| Crystal | Symmetry | System | measured | Theory | Formation enthalpy [eV per atom] |
|---|---|---|---|---|---|
| Al2MoO10Se2 | Pnma | - | - | r2SCAN meta-GGA | -1.98 |
| CuCaTlCl4 | P21/m | - | - | r²SCAN+rVV10 | -1.71 |
| Rb6H2I3Br | C2/m | - | - | r²SCAN+rVV10 | -1.24 |
| TiZrHfTe6 | R3 | - | - | HSE06+D3(BJ) | -0.94 |
| Ga2ZnMgTi2 | P-6m2 | superlattice, 1/1 stacking | - | HSE06 hybrid DFT | -0.24 |
| V3MgK2F12 | C2/m | - | - | r²SCAN+U | -3.26 |
| Fe2BP3O12 | P63/m | - | - | B3LYP | -2.26 |
| MnF5 | Pnma | - | - | r²SCAN+U+rVV10 | -1.96 |
| Ru40WSi39 | I4/m | - | - | r2SCAN meta-GGA | -0.61 |
| NiTa4 | I4/m | - | - | PET-OMat-S (machine-learned potential) | -0.01 |
| rock-salt GaN | Fm-3m | - | GaN (P63mc): formation enthalpy -160 kJ/mol (298 K, thermochemical tables) | WC | -0.14 |
| Sr2CaCu9 | R-3m | - | - | r2SCAN meta-GGA | -0.01 |